Simulation summary

hexagonal silver(I) oxide
functional: PBEsol
elastic-constant Debye temperature TD: 246.8 K
observed: Ag2O (Pn-3m): Debye temperature = 90 K

orthorhombic Zr3Ge in Cmcm
functional: r²SCAN
heat of formation: -0.5 eV/atom

rock salt thallium(I) bromide
functional: r2SCAN, of the electrons alone
Δn: 0.000
n: 2.172
observed: TlBr (Pm-3m): refractive index = 2.35 (at 5000 nm)

Ca3Pt4Al4 in I-43m
functional: r²SCAN
mass density: 7.37 g cm⁻³
E_coh: 4.96 eV/atom
DOS at the Fermi level: 0.27 per eV per atom

hexagonal Re7B3 in P6_3mc, wavelength: 633, thickness: 10
functional: r²SCAN
smallest principal plasma frequency ħω_p: 3.09 eV
spectral reflectance at 633 nm: 60 %
−Re(ε)/Im(ε) at a wavelength of 633 nm: 0.00
L*: 80
a* (+ red, − green): 1
b* (yellowness/blueness): 4

zirconium nitride chloride (ZrNCl), 2D sheet, uniaxial strain of +1.5% in the sheet plane, transverse to the shortest primitive vector, no Poisson relaxation
functional: r²SCAN
calculated bandgap energy: 2.2 eV

rhombohedral aluminum carbide, at 4 gigapascals
functional: PBEsol
calculated bandgap energy: 1.2 eV
observed: Al4C3 (R-3m) at ambient pressure: band gap = 2.3 eV (single crystal, optical absorption)

Mo2SBr2 in Cmcm
functional: r2SCAN+rVV10
exfoliation energy (E_exf): 15.1 meV Å⁻²